DFT results

ordered AgInTe₁.₅S₀.₅ (#5)
functional: r2SCAN and r2SCAN+rVV10
static dielectric constant: 12

palmierite-type Ba₃V₂O₈, -1.5% biaxial strain in the (0001) plane
functional: r2SCAN
static dielectric constant: 17
observed: unstrained Ba3V2O8 (R-3m): static permittivity 11.3 (polycrystal, microwave dielectric measurement)

pyrite-type GeN₂ (#205), +1.5% biaxial strain in the (001) plane, other dimensions held
functional: PBEsol
static dielectric constant: 17

Cd1 Ga1 Sb1 Se1 (#160)
functional: r2SCAN and r2SCAN+rVV10
static dielectric constant: 13

Al4GaN3As2 (P1)
functional: PBEsol
remark: doubtful
static dielectric constant: 13

Cd1 Cs4 F12 Ni3 (#166)
functional: r2SCAN+U and HSE06
static dielectric constant: 6

Ca2 Mn1 O7 V1 (#8)
functional: r2SCAN+U and HSE06
static dielectric constant: 10

Na1 O2 Tb1 (#141)
functional: r2SCAN
static dielectric constant: 19

Bi1 In3 O16 Ta4 (#1)
functional: r2SCAN
static dielectric constant: 27

Bi1 F6 K3 (#146)
functional: r2SCAN
static dielectric constant: 6

F1 Fe1 O4 Se1 (#15)
functional: r2SCAN+U and HSE06
static dielectric constant: 10

ordered Al₀.₅In₁.₅SiS (#5)
functional: r2SCAN
static dielectric constant: 14

triclinic ZnMoO₄
functional: LDA
static dielectric constant: 9
observed: static permittivity 8.67 (ceramic, microwave frequency)

Lu4 N2 S2 Se1 (#12)
functional: PBEsol
static dielectric constant: 15

ordered K₀.₅Rb₀.₅AgO₂ (#38), at 2.5 GPa
functional: PBEsol
static dielectric constant: 7

Ag1 Al1 Cl6 Cs2 (#225)
functional: PBEsol
static dielectric constant: 9

Ca1 Ir1 O8 Zr2 (#65)
functional: r2SCAN and HSE06
static dielectric constant: 28

monoclinic V₂O₃
functional: r2SCAN+U, with HSE06's ε∞
static dielectric constant: 14

As2 Ba2 Co1 O8 (#2)
functional: r2SCAN+U and HSE06
static dielectric constant: 9

In2 Se1 Te2 (#109)
functional: r2SCAN and r2SCAN+rVV10
static dielectric constant: 9

N9 O1 Si5 Y3 (#57)
functional: r2SCAN
static dielectric constant: 14

c-In₂O₃, +1.2% biaxial strain in the (001) plane
functional: PBEsol
remark: doubtful
static dielectric constant: 12